Calculated properties

At the HSE06 level, tantalum(V) oxide (Ta2O5) (Pmma) shows a calculated smallest valence-to-conduction band separation at the same k-point of 4.12 eV, a calculated fundamental gap including spin–orbit effects of 3.49 eV and a calculated direct band gap with SOC of 4.10 eV. In the lab, Ta2O5 (Amm2) shows a band gap of 4.0 eV (powder, diffuse reflectance). In the lab, Ta2O5 (phase not stated) shows a band gap of 4.0 eV.
At the r²SCAN+rVV10 level, Cs4Te3S3 (P21/m) shows a shear modulus of 9 GPa and a modulus of elasticity of 22 GPa.
At the r²SCAN level, Ba3ZnB5O10(PO4) (Pmn21) (at 300 K) shows a third- to second-order force ratio F_3/F_2 in percent at classical thermal displacements of 13, a four-phonon percentage of the total scattering rate of heat-carrying phonons of 10 and a percent of lattice heat conduction due to interband phonon tunneling of 26.
According to r²SCAN shifted to the HSE06 gap, CaCO3 (Pnma) has a refractive index for 589 nm light polarised parallel to the a-axis of 1.56, an index of refraction along b at a wavelength of 589 nm of 1.68 and a refractive index at 589 nm for light polarized along c of 1.63. In the lab, CaCO3 (Pnma) shows a refractive index of 1.63 (aragonite, at 589 nm, single value) and a refractive index of 1.62 (aragonite type, average over the principal directions).
According to r²SCAN with spin–orbit coupling, holes in Be2SnSiAs4 (I-4) (remark: The undoped crystal's own electrons and holes change the coefficient by 10 μV/K or more up to 10¹⁸ per cm³ at 900 K, and the second set's often at heavier doping and lower temperature too. Those values hang on the gap, and on giving electrons and holes the same relaxation time. r2SCAN usually makes a gap too narrow. HSE06 gives these bands a gap of 1.20 eV) has a largest ratio of power factor to scattering time at 300 K with a thermopower of at least 100 μV/K in magnitude of 6.2 ×10¹⁰ W/(m K² s) and a largest ratio of power factor to scattering time at 600 K with a thermopower of at least 100 μV/K in magnitude of 26 ×10¹⁰ W/(m K² s).
According to r²SCAN, Eu2ScNbO7 (Imma) has a d_NN(Nb–O) of 1.97 Å, a d_NN(Sc–O) of 2.10 Å and a d_NN(Eu–O) of 2.22 Å.
At the r²SCAN+rVV10 level, Ba2Cu2ZrSe5 (C2/m) shows a d_NN(Cu–Se) of 2.40 Å, a d_NN(Zr–Se) of 2.71 Å and a d_NN(Ba–Se) of 3.15 Å.
According to r²SCAN, Ti2Al (P63/mmc) has an E_form of -0.34 eV atom⁻¹.
According to r²SCAN with HSE06 band edges, a native hafnium interstitial in hafnium oxysulfide (HfOS) (P213) (in the growth that favours it most) (remark: further charges may be stable) has a defect formation energy at mid-gap of 5.30 eV.
According to r²SCAN with HSE06 band edges, a tantalum disilicide/boron phosphide (001) Schottky contact (remark: this method failed a lab check: a barrier's change between two contacts on one III–V crystal; this method failed a lab check: a barrier's change between two nitrides or other such compounds on Si or Ge) has a Schottky barrier height for electrons of 1.15 eV and a Schottky barrier height for holes of 0.79 eV.
According to r²SCAN, aluminum orthovanadate (AlVO4) (P2/c) has an E_above_hull of 63 meV atom⁻¹, a cohesive energy of 6.07 eV atom⁻¹ and a density of 4.32 g cm⁻³.
According to r²SCAN, the (111) face of copper(I) hexafluoroantimonate (CuSbF6) (Fm-3m) (outermost layer a half-occupied layer of Cu, subsurface 3 F) has an azimuthally averaged tensile surface stress of -0.3 N/m.
According to r²SCAN+rVV10, AlWO5 (P21/c) (remark: the magnetic order is undecided) has a largest atom-resolved magnetic moment of 0.52 μ_B, a magnetization of 0.07 T, a Fermi-level spin polarization magnitude of 57 % and a magnetic energy difference ΔE = E_other − E_FM (lowest-energy other order) of 0.0 meV per magnetic atom.
According to r²SCAN+rVV10 with HSE06 band edges, Pna21 BeSiN2(010) on I-42d CuGaSe2(101) has a valence band offset of BeSiN2 with respect to CuGaSe2 of -1.72 eV and a conduction band offset of BeSiN2 with respect to CuGaSe2 of 3.42 eV.
At the r²SCAN level, Sc3Rh4Sb (R-3m) shows a PDOS(E_F) of scandium 3d orbitals per eV per atom of Sc of 0.28, a PDOS(E_F) of rhodium 4d orbitals per eV per atom of Rh of 0.81, a PDOS(E_F) of antimony 5s orbitals per eV per atom of Sb of 0.030 and a PDOS(E_F) of antimony 5p orbitals per eV per atom of Sb of 0.63.
According to r²SCAN, Rb2Ba2O (P63/mmc) (wavelength: 633, thickness: 10) has a CIE a* of -6, a b* (yellowness/blueness) of 10, a CIELAB chroma C*_ab of 12, a solar absorption efficiency of a flat surface of 50 %, a visible light transmittance of a film 10 nm thick of 69 % and a spectral bandwidth of optical hyperbolicity of 0.00 eV.
At the r²SCAN level, Ti3O (R-3c) shows a lowest zone-center optical phonon frequency (negative if imaginary) of 160.9 cm^-1.
At the r²SCAN level, the 237Np Mössbauer effect in TlNp2F8 (C2/m) shows an isomer shift (IS) at the Np site relative to NpAl2 of 15 mm/s.
At the LDA level, tin ditelluride (SnTe2) (P63mc) (remark: doubtful) shows a DOS near E_F (about ±0.2 eV) of 0.476 states/eV per atom.
At the r²SCAN+rVV10 shifted to the HSE06 gap level, C34H22F4 (P-1) shows a principal refractive index at 589 nm (4° from b) of 1.71, a 589 nm refractive index along an indicatrix axis inclined at 45° to a of 1.99 and a refractive index (589 nm, 38° from c) of 2.31.
According to r²SCAN+rVV10, Pt2AsTe (R3m) has a hyperbolic spectral bandwidth Δ(ħω) of 0.00 eV and an average interband ε₂ between 800 and 2500 nm of 40.
According to r²SCAN, YRhTe (F-43m) has a shear modulus of 49 GPa and a modulus of elasticity of 127 GPa.
According to r²SCAN with HSE06 band edges, In on Si's site in beta-Si3N4 (P63/m) (remark: further charges may be stable) has a zero-phonon line for electron capture in charge state 0 of 4.72 eV, a relaxation energy for electron capture in charge state 0 of 0.78 eV, a mean energy of the phonons coupled to electron capture by a center of charge 0 of 88 meV, a lower bound to the Huang-Rhys S factor for electron capture at a centre in charge state 0 of 8.8, a classical barrier for nonradiative electron capture in the 0 charge state of 5.00 eV and a vertical emission energy for radiative electron capture by the 0 state of 3.94 eV.
At the r²SCAN level, the (114) surface of Ba3Au4Ga4 (Immm) (ending in Au over Au and BaGa) shows an electron work function of 2.92 eV.
According to r²SCAN, Mg5Ag3In (P63/mcm) has an interband ε_2 at 0.5 eV of 130, an interband ε_2 at 0.75 eV of 65, an interband ε_2 at 1 eV of 50, an interband ε_2 at 1.25 eV of 44, an interband ε_2 at 1.5 eV of 34 and an interband ε_2 at 2 eV of 15.
According to AM05, Ba3Au2Zn2P4 (P-3m1) (at 8 GPa) has a DOS near E_F (about ±0.4 eV) of 0.182 states/eV per atom.
According to r²SCAN, InAl4SbAs4 (R3m) (+1% biaxial strain in the (11-20) plane, other dimensions held) has a lowest zone-center optical phonon frequency (negative if imaginary) of 40.26 cm^-1.
At the HSE06 level, Cu on Hg's site in CuHg2AlS4 (I-4) (site 2b at 0 0 0.5) (remark: further charges may be stable) shows a (0/1-) level relative to the valence band maximum of 0.44 eV and a (0/1-) level's depth below the conduction band minimum of 0.89 eV.
At the r²SCAN level, La5In2Ga (Pbam) shows a stiffness coefficient c44 of 27.7 GPa, a stiffness coefficient c55 of 25.6 GPa and a stiffness coefficient c66 of 14.8 GPa.
According to HSE06 with spin–orbit coupling, n-type carriers in hexagonal lanthanum(III) oxide has a (S²σ/τ)_max at T = 300 K of 21 ×10¹⁰ W/(m K² s), a (S²σ/τ)_max at T = 600 K of 46 ×10¹⁰ W/(m K² s) and a (S²σ/τ)_max at T = 900 K of 65 ×10¹⁰ W/(m K² s).
At the HSE06 level, a native sulfur interstitial in AgZnPS4 (Pna21) shows a (0/2-) level relative to the valence band maximum of 2.70 eV and a (0/2-) level's depth below the conduction band minimum of 0.69 eV.
According to r²SCAN+U shifted to the HSE06 gap, BiMn2PaO8 (I-4m2) has a calculated optical absorption onset relative to E_g of 0.15 eV, a photon energy hν at the 10 per micron onset of direct absorption of 2.59 eV, an optical absorption coefficient for vertical transitions at a wavelength of 589 nm of 0.28 per μm and an ideal solar cell efficiency η (thickness L = 0.5 μm, direct absorption) of 18.0 %.